LaNpO2Cl2 (P4mm); hybrid DFT (HSE06); computed band gap 2.71 eV
cubic Ba$_2$CaWO$_6$; r2SCAN with spin–orbit coupling; r2SCAN gap with the coupling 3.25 eV [lab value: Ba2CaWO6 (I4/m): optical gap 3.6 eV (at room temperature, from the onset of optical absorption)]
Pt$_2$Al$_3$ (P$\bar{3}$m1), neutral missing Pt atom, Pt-rich; DFT (r2SCAN); unrelaxed formation energy 3.54 eV; change of net moment 0.0 μB
ScZrRuFe (F$\bar{4}$3m), -2.25% biaxial strain in the (001) plane, other dimensions held; DFT (r2SCAN); density of states within about 0.2 eV of the Fermi level 0.462 states/eV per atom; mean Fermi velocity 5.863 10⁵ m/s; energy relative to the unstrained cell 21.10 meV/atom; mean in-plane stress, positive in tension -9.876 GPa